Reported measurements

Researchers measured TiN (NaCl type (B1), Fm-3m, Z = 4) and found that its unit cell volume is 75.42 Å³. When Ba2ErTaO6 (Fm-3m, 40 atoms per cell, experimental value quoted from Mukherjee) is measured, the unit cell volume is 597.4 Å³. Researchers measured VF3 (R-3c, hexagonal axes, 24 atoms per cell, diffraction) and found that its unit cell volume is 310.8 Å³. When V2CdP2O10 (Fdd2, 120 atoms per cell, diffraction) is measured, the unit cell volume is 1312 Å³.